Computed values

NaH₃NBr in P2₁ by PBEsol => V/N 16 Å3/atom
Pb₂SeS in R3̄m by derived from AMSET without the carriers' screening of phonons (r2SCAN's bands fitted to HSE06's, with spin-orbit coupling), and from the phonons' Boltzmann equation (r2SCAN+rVV10) => peak p-type ZT at 900 K with the lattice thermal conductivity scaled from 300 K 0.873
Sr-Au-In compound SrAu₃In₃ in Pmmn by r2SCAN+rVV10 => crystallographic density Dx 10.55 g/cc, energy relative to competing phases -22 meV per atom, cohesive energy per atom 3.60 eV/atom, DOS at the Fermi level 0.34 per eV per atom
ZnAl₂Se₃S in P1, CB electrons by HSE06 + spin-orbit coupling => peak relaxation-time-normalized power factor at 300 K with S at least 100 μV K⁻¹ in absolute value 2.0 ×10¹⁰ W/(m K² s), peak relaxation-time-normalized power factor at 600 K with S at least 100 μV K⁻¹ in absolute value 16 ×10¹⁰ W/(m K² s)
gold silicide (Au₂Si) in Fm3̄m by r2SCAN => V/N 18 Å3/atom
europium neptunium oxide (EuNpO₃) in Pnma by r2SCAN => enthalpy of formation -3.4 eV/atom
alpha-CF4 in C2/c, at 8 GPa by HSE06+D3 (remark: doubtful: two programs disagree under rVV10) => V/N 10 Å3/atom [experiment: CF4 (C2/c) at ambient pressure: volume 13.28 Å³/atom (diffraction)]
Ga₄SiSe₇ in Pc by r2SCAN+rVV10 => E_above_hull 89 meV per atom, cohesive energy per atom 3.54 eV/atom, crystallographic density Dx 4.59 g/cc
Mo₃S₃Se₂Te in P3m1, uniaxial strain ε = +1.6% along [11̄00] by GFN1-xTB (tight binding) (remark: doubtful: it relaxed to a cell whose proportions differ from the given one's by over 8%) => min. optical phonon freq. at Γ (imag. as negative) 18.29 1/cm
Cs2Tl2CdF6 in C2/m by r2SCAN => E_above_hull 79 meV per atom, cohesive energy per atom 3.46 eV/atom, crystallographic density Dx 5.54 g/cc, formation energy with SOC -2.344 eV/atom
palladium platinum boride (PdPt₅B₃) in C2/m by r2SCAN => V/N 13 Å3/atom
Mg-Ag-Al compound Mg₆AgAl₂ in P6̄2m by r2SCAN => colour parameter L* 93, CIELAB a* 0.00, yellowness (b*) -1, chroma (C*ab) 1